DFT results

Ag₂MgSnTe₄ in I4̄, #82 / r²SCAN+rVV10 / lattice vibrational entropy at 50 K 84.0 J/(mol K) / lattice vibrational entropy at 100 K 172.8 J/(mol K) / lattice vibrational entropy at 200 K 292.0 J/(mol K) / lattice vibrational entropy at 298 K 368.0 J/(mol K) / lattice vibrational entropy at 600 K 504.8 J/(mol K) / lattice vibrational entropy at 1000 K 606.4 J/(mol K)
C4H4ON2S in P-1 / r²SCAN+rVV10 / lattice vibrational entropy at 50 K 19 J/(mol K) / lattice vibrational entropy at 100 K 48 J/(mol K) / lattice vibrational entropy at 200 K 96 J/(mol K) / lattice vibrational entropy at 298 K 137 J/(mol K) / lattice vibrational entropy at 600 K 246 J/(mol K) / lattice vibrational entropy at 1000 K 356 J/(mol K)
Bi₂NiO₆ in P4₂/mnm, #136 / r²SCAN+U / lattice vibrational entropy at 50 K 13.5 J/(mol K) / lattice vibrational entropy at 100 K 51.3 J/(mol K) / lattice vibrational entropy at 200 K 127.8 J/(mol K) / lattice vibrational entropy at 298 K 191.7 J/(mol K) / lattice vibrational entropy at 600 K 329.4 J/(mol K) / lattice vibrational entropy at 1000 K 439.2 J/(mol K)
L10 MnIr in P4/mmm, #123 / r2SCAN / lattice vibrational entropy at 50 K 4.4 J/(mol K) / lattice vibrational entropy at 100 K 18.4 J/(mol K) / lattice vibrational entropy at 200 K 44.2 J/(mol K) / lattice vibrational entropy at 298 K 62.2 J/(mol K) / lattice vibrational entropy at 600 K 95.8 J/(mol K) / lattice vibrational entropy at 1000 K 121.0 J/(mol K)
AuSeO₃ in P1̄, #2 / r²SCAN+rVV10 / lattice vibrational entropy at 50 K 20.0 J/(mol K) / lattice vibrational entropy at 100 K 45.5 J/(mol K) / lattice vibrational entropy at 200 K 88.5 J/(mol K) / lattice vibrational entropy at 298 K 123.0 J/(mol K) / lattice vibrational entropy at 600 K 197.5 J/(mol K) / lattice vibrational entropy at 1000 K 258.0 J/(mol K)
Ba2Ca2Sb2O in I4/mmm / r²SCAN+rVV10 / lattice vibrational entropy at 50 K 37.8 J/(mol K) / lattice vibrational entropy at 100 K 105.7 J/(mol K) / lattice vibrational entropy at 200 K 204.4 J/(mol K) / lattice vibrational entropy at 298 K 269.5 J/(mol K) / lattice vibrational entropy at 600 K 388.5 J/(mol K) / lattice vibrational entropy at 1000 K 476.7 J/(mol K)
Na₅SnP₃ in P2₁/c, #14 / r2SCAN / lattice vibrational entropy at 50 K 30.6 J/(mol K) / lattice vibrational entropy at 100 K 102.6 J/(mol K) / lattice vibrational entropy at 200 K 222.3 J/(mol K) / lattice vibrational entropy at 298 K 304.2 J/(mol K) / lattice vibrational entropy at 600 K 455.4 J/(mol K) / lattice vibrational entropy at 1000 K 568.8 J/(mol K)
CsCu₂ICl₂ in P2₁/m, #11 / r²SCAN+rVV10 / lattice vibrational entropy at 50 K 61.8 J/(mol K) / lattice vibrational entropy at 100 K 131.4 J/(mol K) / lattice vibrational entropy at 200 K 222.6 J/(mol K) / lattice vibrational entropy at 298 K 279.6 J/(mol K) / lattice vibrational entropy at 600 K 382.2 J/(mol K) / lattice vibrational entropy at 1000 K 458.4 J/(mol K)
BaC4O4 in I4/mcm / r2SCAN / lattice vibrational entropy at 50 K 16.2 J/(mol K) / lattice vibrational entropy at 100 K 51.3 J/(mol K) / lattice vibrational entropy at 200 K 111.6 J/(mol K) / lattice vibrational entropy at 298 K 158.4 J/(mol K) / lattice vibrational entropy at 600 K 267.3 J/(mol K) / lattice vibrational entropy at 1000 K 365.4 J/(mol K)
TiVO3 in R3c / r²SCAN+U / lattice vibrational entropy at 50 K 2.0 J/(mol K) / lattice vibrational entropy at 100 K 12.5 J/(mol K) / lattice vibrational entropy at 200 K 47.0 J/(mol K) / lattice vibrational entropy at 298 K 80.5 J/(mol K) / lattice vibrational entropy at 600 K 155.5 J/(mol K) / lattice vibrational entropy at 1000 K 216.0 J/(mol K)
Mg2SnO4 in Pbam / r2SCAN / lattice vibrational entropy at 50 K 3.5 J/(mol K) / lattice vibrational entropy at 100 K 19.6 J/(mol K) / lattice vibrational entropy at 200 K 67.9 J/(mol K) / lattice vibrational entropy at 298 K 114.1 J/(mol K) / lattice vibrational entropy at 600 K 217.7 J/(mol K) / lattice vibrational entropy at 1000 K 302.4 J/(mol K)
aluminum sulfide (Al2S3) in Cc, #9 / r2SCAN / lattice vibrational entropy at 50 K 8.5 J/(mol K) / lattice vibrational entropy at 100 K 31.0 J/(mol K) / lattice vibrational entropy at 200 K 78.0 J/(mol K) / lattice vibrational entropy at 298 K 116.5 J/(mol K) / lattice vibrational entropy at 600 K 195.0 J/(mol K) / lattice vibrational entropy at 1000 K 257.0 J/(mol K) [observed: Al2S3 (P61): standard entropy = 116.9 J/(mol K) (298.15 K, evaluated compilation)]
V₃AlC₂ in P6₃/mmc, #194 / r2SCAN / lattice vibrational entropy at 50 K 1.2 J/(mol K) / lattice vibrational entropy at 100 K 12.6 J/(mol K) / lattice vibrational entropy at 200 K 52.2 J/(mol K) / lattice vibrational entropy at 298 K 90.0 J/(mol K) / lattice vibrational entropy at 600 K 177.0 J/(mol K) / lattice vibrational entropy at 1000 K 249.6 J/(mol K)
Y(CH₃ON)₂(HCO₂)₃ in C2, #5 / r2SCAN / lattice vibrational entropy at 50 K 35 J/(mol K) / lattice vibrational entropy at 100 K 118 J/(mol K) / lattice vibrational entropy at 200 K 262 J/(mol K) / lattice vibrational entropy at 298 K 372 J/(mol K) / lattice vibrational entropy at 600 K 622 J/(mol K) / lattice vibrational entropy at 1000 K 857 J/(mol K)
CaY2Te4 in P2/m / r²SCAN+rVV10 / lattice vibrational entropy at 50 K 45.5 J/(mol K) / lattice vibrational entropy at 100 K 122.5 J/(mol K) / lattice vibrational entropy at 200 K 227.5 J/(mol K) / lattice vibrational entropy at 298 K 294.7 J/(mol K) / lattice vibrational entropy at 600 K 414.4 J/(mol K) / lattice vibrational entropy at 1000 K 503.3 J/(mol K)
magnesium sulfide (MgS) in R3m, #160 / r2SCAN / lattice vibrational entropy at 50 K 3.6 J/(mol K) / lattice vibrational entropy at 100 K 13.2 J/(mol K) / lattice vibrational entropy at 200 K 33.8 J/(mol K) / lattice vibrational entropy at 298 K 50.2 J/(mol K) / lattice vibrational entropy at 600 K 82.6 J/(mol K) / lattice vibrational entropy at 1000 K 107.6 J/(mol K) [observed: MgS (cubic, Fm-3m): standard entropy = 50.3 J/(mol K) (298 K)]